{"compound": "MgHfO3", "space_group": "R-3", "method": "r2SCAN", "B/G": 1.95, "longitudinal speed of sound [km s⁻¹]": 6.10, "speed of sound (transverse waves) [km s⁻¹]": 3.37, "v_m [km s⁻¹]": 3.75, "T_D [K]": 495, "minimum lattice thermal conductivity [W/(m K)]": 1.4}
{"compound": "rhombohedral MgGa2SnO6", "space_group": "R3", "method": "r2SCAN", "B/G": 2.14, "longitudinal speed of sound [km s⁻¹]": 7.20, "speed of sound (transverse waves) [km s⁻¹]": 3.86, "v_m [km s⁻¹]": 4.31, "T_D [K]": 588, "minimum lattice thermal conductivity [W/(m K)]": 1.7}
{"compound": "alpha-CuInSe2", "method": "r2SCAN", "B/G": 2.62, "longitudinal speed of sound [km s⁻¹]": 4.04, "speed of sound (transverse waves) [km s⁻¹]": 2.03, "v_m [km s⁻¹]": 2.28, "T_D [K]": 233, "minimum lattice thermal conductivity [W/(m K)]": 0.53, "observed": "longitudinal speed of sound = 3.77 km/s (diamond-like, literature experiment), transverse speed of sound = 1.982 km/s (polycrystal, 295 K, ultrasonic pulse-echo), mean speed of sound = 2.229 km/s (polycrystal, 295 K, ultrasonic pulse-echo), Debye temperature = 222 K (calorimetric, low-temperature heat capacity)"}
{"compound": "monoclinic BaSb2As", "space_group": "C2/m", "method": "r2SCAN+rVV10", "remark": "metallic, and in good metals electrons carry most of the heat", "B/G": 1.71, "longitudinal speed of sound [km s⁻¹]": 3.28, "speed of sound (transverse waves) [km s⁻¹]": 1.88, "v_m [km s⁻¹]": 2.09, "T_D [K]": 194, "minimum lattice thermal conductivity [W/(m K)]": 0.38}
{"compound": "orthorhombic HfMoAl", "space_group": "Imma", "method": "r2SCAN", "remark": "metallic, and in good metals electrons carry most of the heat", "B/G": 1.95, "longitudinal speed of sound [km s⁻¹]": 5.37, "speed of sound (transverse waves) [km s⁻¹]": 2.96, "v_m [km s⁻¹]": 3.30, "T_D [K]": 378, "minimum lattice thermal conductivity [W/(m K)]": 0.93}
{"compound": "rhombohedral KNiP3O9", "space_group": "R3", "method": "r2SCAN+U", "B/G": 1.12, "longitudinal speed of sound [km s⁻¹]": 5.74, "speed of sound (transverse waves) [km s⁻¹]": 3.66, "v_m [km s⁻¹]": 4.03, "T_D [K]": 490, "minimum lattice thermal conductivity [W/(m K)]": 1.2}
{"compound": "C12H20O4", "space_group": "P21", "method": "r2SCAN+rVV10", "B/G": 1.64, "longitudinal speed of sound [km s⁻¹]": 3.95, "speed of sound (transverse waves) [km s⁻¹]": 2.29, "v_m [km s⁻¹]": 2.54, "T_D [K]": 388, "minimum lattice thermal conductivity [W/(m K)]": 1.2}
{"compound": "orthorhombic Lu7Ni2Te2", "space_group": "Imm2", "method": "r2SCAN", "remark": "metallic, and in good metals electrons carry most of the heat", "B/G": 1.88, "longitudinal speed of sound [km s⁻¹]": 3.45, "speed of sound (transverse waves) [km s⁻¹]": 1.92, "v_m [km s⁻¹]": 2.14, "T_D [K]": 220, "minimum lattice thermal conductivity [W/(m K)]": 0.48}
{"compound": "orthorhombic Ca2IrCuGa", "space_group": "Imm2", "method": "r2SCAN", "remark": "metallic, and in good metals electrons carry most of the heat", "B/G": 2.18, "longitudinal speed of sound [km s⁻¹]": 4.25, "speed of sound (transverse waves) [km s⁻¹]": 2.27, "v_m [km s⁻¹]": 2.53, "T_D [K]": 276, "minimum lattice thermal conductivity [W/(m K)]": 0.65}
{"compound": "monoclinic PS2", "space_group": "P21", "method": "r2SCAN+rVV10", "B/G": 1.62, "longitudinal speed of sound [km s⁻¹]": 3.38, "speed of sound (transverse waves) [km s⁻¹]": 1.96, "v_m [km s⁻¹]": 2.18, "T_D [K]": 231, "minimum lattice thermal conductivity [W/(m K)]": 0.51}
{"compound": "orthorhombic Cu2GeS3", "space_group": "Fdd2", "method": "r2SCAN", "B/G": 2.24, "longitudinal speed of sound [km s⁻¹]": 5.41, "speed of sound (transverse waves) [km s⁻¹]": 2.86, "v_m [km s⁻¹]": 3.20, "T_D [K]": 361, "minimum lattice thermal conductivity [W/(m K)]": 0.89, "observed": "Cu2GeS3 (Cc): Debye temperature = 254 K (300 K); Cu2GeS3 (high-temperature cubic, F-43m): longitudinal speed of sound = 5.66 km/s (polycrystal, ultrasonic)"}
{"compound": "Y2RuGa3", "space_group": "R-3m", "method": "r2SCAN", "remark": "metallic, and in good metals electrons carry most of the heat", "B/G": 1.81, "longitudinal speed of sound [km s⁻¹]": 5.10, "speed of sound (transverse waves) [km s⁻¹]": 2.88, "v_m [km s⁻¹]": 3.20, "T_D [K]": 360, "minimum lattice thermal conductivity [W/(m K)]": 0.86}
{"compound": "Rh4Zn2GaGe", "space_group": "P4/mmm", "method": "r2SCAN", "remark": "metallic, and in good metals electrons carry most of the heat", "B/G": 2.33, "longitudinal speed of sound [km s⁻¹]": 5.59, "speed of sound (transverse waves) [km s⁻¹]": 2.92, "v_m [km s⁻¹]": 3.27, "T_D [K]": 410, "minimum lattice thermal conductivity [W/(m K)]": 1.1}
{"compound": "YPdAgIn", "space_group": "F-43m", "method": "r2SCAN", "remark": "metallic, and in good metals electrons carry most of the heat", "B/G": 4.04, "longitudinal speed of sound [km s⁻¹]": 3.89, "speed of sound (transverse waves) [km s⁻¹]": 1.68, "v_m [km s⁻¹]": 1.90, "T_D [K]": 208, "minimum lattice thermal conductivity [W/(m K)]": 0.55}
{"compound": "monoclinic SrGe2F6", "space_group": "C2/c", "method": "r2SCAN", "B/G": 1.70, "longitudinal speed of sound [km s⁻¹]": 2.99, "speed of sound (transverse waves) [km s⁻¹]": 1.72, "v_m [km s⁻¹]": 1.90, "T_D [K]": 213, "minimum lattice thermal conductivity [W/(m K)]": 0.50}
{"compound": "YCo2B6", "space_group": "Immm", "method": "r2SCAN", "remark": "metallic, and in good metals electrons carry most of the heat", "B/G": 1.60, "longitudinal speed of sound [km s⁻¹]": 8.78, "speed of sound (transverse waves) [km s⁻¹]": 5.13, "v_m [km s⁻¹]": 5.69, "T_D [K]": 821, "minimum lattice thermal conductivity [W/(m K)]": 2.5}
{"compound": "tetragonal TiTaGe2Sb2", "space_group": "P4mm", "method": "r2SCAN", "remark": "metallic, and in good metals electrons carry most of the heat", "B/G": 1.40, "longitudinal speed of sound [km s⁻¹]": 5.13, "speed of sound (transverse waves) [km s⁻¹]": 3.10, "v_m [km s⁻¹]": 3.43, "T_D [K]": 384, "minimum lattice thermal conductivity [W/(m K)]": 0.89}
{"compound": "rhombohedral InS", "space_group": "R3m", "method": "r2SCAN", "B/G": 1.49, "longitudinal speed of sound [km s⁻¹]": 3.03, "speed of sound (transverse waves) [km s⁻¹]": 1.80, "v_m [km s⁻¹]": 2.00, "T_D [K]": 206, "minimum lattice thermal conductivity [W/(m K)]": 0.44}
{"compound": "Cu4Au", "space_group": "C2/m", "method": "r2SCAN", "remark": "metallic, and in good metals electrons carry most of the heat", "B/G": 3.70, "longitudinal speed of sound [km s⁻¹]": 4.29, "speed of sound (transverse waves) [km s⁻¹]": 1.91, "v_m [km s⁻¹]": 2.16, "T_D [K]": 275, "minimum lattice thermal conductivity [W/(m K)]": 0.83}
{"compound": "τ-boride Ni21B6Sb2", "method": "r2SCAN", "remark": "metallic, and in good metals electrons carry most of the heat", "B/G": 2.95, "longitudinal speed of sound [km s⁻¹]": 6.18, "speed of sound (transverse waves) [km s⁻¹]": 2.99, "v_m [km s⁻¹]": 3.36, "T_D [K]": 464, "minimum lattice thermal conductivity [W/(m K)]": 1.5}
{"compound": "monoclinic Ba6GeP2", "space_group": "C2/m", "method": "r2SCAN+rVV10", "B/G": 2.41, "longitudinal speed of sound [km s⁻¹]": 2.90, "speed of sound (transverse waves) [km s⁻¹]": 1.50, "v_m [km s⁻¹]": 1.68, "T_D [K]": 139, "minimum lattice thermal conductivity [W/(m K)]": 0.25}
{"compound": "Ba4AlGe3", "space_group": "Pmm2", "method": "r2SCAN", "remark": "metallic, and in good metals electrons carry most of the heat", "B/G": 1.56, "longitudinal speed of sound [km s⁻¹]": 3.42, "speed of sound (transverse waves) [km s⁻¹]": 2.01, "v_m [km s⁻¹]": 2.23, "T_D [K]": 204, "minimum lattice thermal conductivity [W/(m K)]": 0.39}
{"compound": "orthorhombic ZnSiO3 pyroxene", "method": "r2SCAN", "B/G": 1.26, "longitudinal speed of sound [km s⁻¹]": 5.63, "speed of sound (transverse waves) [km s⁻¹]": 3.49, "v_m [km s⁻¹]": 3.85, "T_D [K]": 514, "minimum lattice thermal conductivity [W/(m K)]": 1.4}
{"compound": "orthorhombic TaNb12Pt3", "space_group": "Pmmm", "method": "r2SCAN", "remark": "metallic, and in good metals electrons carry most of the heat", "B/G": 2.26, "longitudinal speed of sound [km s⁻¹]": 5.46, "speed of sound (transverse waves) [km s⁻¹]": 2.88, "v_m [km s⁻¹]": 3.22, "T_D [K]": 369, "minimum lattice thermal conductivity [W/(m K)]": 0.92}
{"compound": "MgV2O2(BO3)", "space_group": "Pbam", "method": "r2SCAN+U", "B/G": 1.94, "longitudinal speed of sound [km s⁻¹]": 8.49, "speed of sound (transverse waves) [km s⁻¹]": 4.69, "v_m [km s⁻¹]": 5.23, "T_D [K]": 730, "minimum lattice thermal conductivity [W/(m K)]": 2.2}
{"compound": "Li2MgPb", "space_group": "Fm-3m", "method": "r2SCAN", "remark": "metallic, and in good metals electrons carry most of the heat", "B/G": 1.54, "longitudinal speed of sound [km s⁻¹]": 3.41, "speed of sound (transverse waves) [km s⁻¹]": 2.01, "v_m [km s⁻¹]": 2.23, "T_D [K]": 247, "minimum lattice thermal conductivity [W/(m K)]": 0.57}
{"compound": "hexagonal ZrCuGa", "space_group": "P63/mmc", "method": "r2SCAN", "remark": "metallic, and in good metals electrons carry most of the heat", "B/G": 1.79, "longitudinal speed of sound [km s⁻¹]": 5.51, "speed of sound (transverse waves) [km s⁻¹]": 3.12, "v_m [km s⁻¹]": 3.47, "T_D [K]": 406, "minimum lattice thermal conductivity [W/(m K)]": 1.0}
{"compound": "monoclinic Ho2RhGe2", "space_group": "C2/m", "method": "r2SCAN", "remark": "metallic, and in good metals electrons carry most of the heat", "B/G": 1.85, "longitudinal speed of sound [km s⁻¹]": 4.38, "speed of sound (transverse waves) [km s⁻¹]": 2.45, "v_m [km s⁻¹]": 2.73, "T_D [K]": 298, "minimum lattice thermal conductivity [W/(m K)]": 0.70}
{"compound": "triclinic Au8In2Bi", "space_group": "P-1", "method": "r2SCAN", "remark": "metallic, and in good metals electrons carry most of the heat", "B/G": 5.16, "longitudinal speed of sound [km s⁻¹]": 2.65, "speed of sound (transverse waves) [km s⁻¹]": 1.04, "v_m [km s⁻¹]": 1.18, "T_D [K]": 128, "minimum lattice thermal conductivity [W/(m K)]": 0.35}
{"compound": "Ba4Zr3O10", "space_group": "I4/mmm", "method": "r2SCAN", "B/G": 1.79, "longitudinal speed of sound [km s⁻¹]": 6.28, "speed of sound (transverse waves) [km s⁻¹]": 3.55, "v_m [km s⁻¹]": 3.95, "T_D [K]": 469, "minimum lattice thermal conductivity [W/(m K)]": 1.2}
{"compound": "hexagonal YZnAl", "space_group": "P-6m2", "method": "r2SCAN", "remark": "metallic, and in good metals electrons carry most of the heat", "B/G": 1.27, "longitudinal speed of sound [km s⁻¹]": 5.67, "speed of sound (transverse waves) [km s⁻¹]": 3.51, "v_m [km s⁻¹]": 3.87, "T_D [K]": 421, "minimum lattice thermal conductivity [W/(m K)]": 0.94}
{"compound": "cubic Ru2GaSb", "space_group": "Fm-3m", "method": "r2SCAN", "remark": "metallic, and in good metals electrons carry most of the heat", "B/G": 2.83, "longitudinal speed of sound [km s⁻¹]": 5.33, "speed of sound (transverse waves) [km s⁻¹]": 2.61, "v_m [km s⁻¹]": 2.93, "T_D [K]": 353, "minimum lattice thermal conductivity [W/(m K)]": 0.96}